crystal; space group; experimental value; theory; result
AsPZn; Pna2_1, orthorhombic; -; r²SCANh; computed band gap 2.1 eV
orthorhombic CaGe2O5; -; -; an optimally tuned hybrid with spin-orbit coupling; computed band gap 5.9 eV
Be3Os2Pd2; I4/mmm, tetragonal; -; anisotropic Eliashberg theory in PBEsol; superconducting temperature by anisotropic Eliashberg theory 0.2 K
zinc-blende CdSe; F-43m; CdSe (F-43m): electron mass = 0.119 m_e (film, doped, 10.5 nm, 4.2 K, cyclotron resonance); GLLB-SC; electron effective mass 0.10 m_e
NaSbS2; R-3m; NaSbS2 (C2/c): optical gap = 1.73 eV (at room temperature, by diffuse reflectance, on a powder); HSE; computed band gap 1.5 eV
calcium thiocyanate (Ca(SCN)2); P4_2/nmc, tetragonal; -; r²SCAN+rVV10; energy above competing phases 271 meV/atom
B2 RuTi; Pm-3m, cubic; -; LDA; "density of states within about 0.2 eV of the Fermi level 0.277 states/eV per atom; mean Fermi velocity 6.856 10⁵ m/s; Drude plasma energy (mean over directions) 5.216 eV; resistivity times mean free path, ρλ (mean over directions) 13.47 10⁻¹⁶ Ω m²"
elemental selenium (Se); R-3, rhombohedral; density = 4.71 g/cm³ (rhombohedral Se6 (cyclohexaselenium), 293 K, X-ray density, X-ray diffraction); r²SCAN+D3; "density 4.79 g/cm³; energy above competing phases 25 meV/atom"